According to r2SCAN, Mn2RuSi (space group F-43m) (remark: doubtful: the run may have ended in a false, metastable or unconverged electronic or spin state) has a lattice constant a of 5.968 Å, a density of 7.469 g/cm³ and a mean distance to the nearest neighbour of 2.584 Å. Experimentally, it has a = 5.826 Å.

According to HSEsol, half-Heusler LuPtBi (space group F-43m, No. 216) has a lattice constant a of 6.559 Å. As measured, it has a = 6.578 Å (single crystal, X-ray diffraction).

According to r2SCAN, P_F in orthorhombic Sr₅Pb₃F (space group Fmmm, No. 69) (1 of 4 replaced) has a lattice constant a of 12.40 Å, a lattice constant b of 12.50 Å, a lattice constant c of 15.92 Å and a change in volume per atom of 1.634 %.

At the r2SCAN+D3(BJ) level, monoclinic Sb₂S₃ (space group P2₁/c, No. 14) ((010) biaxial strain, ε = +0.8%) shows a lattice constant a of 4.286 Å, a lattice constant b of 9.776 Å, a lattice constant c of 13.26 Å, a density of 4.278 g/cm³, a mean distance to the nearest neighbour of 2.466 Å and a shortest distance from Sb to its first shell of neighbours of 2.436 Å. Measurements on unstrained Sb2S3 (orthorhombic, Pnma) find a density of 4.6 g/cm³.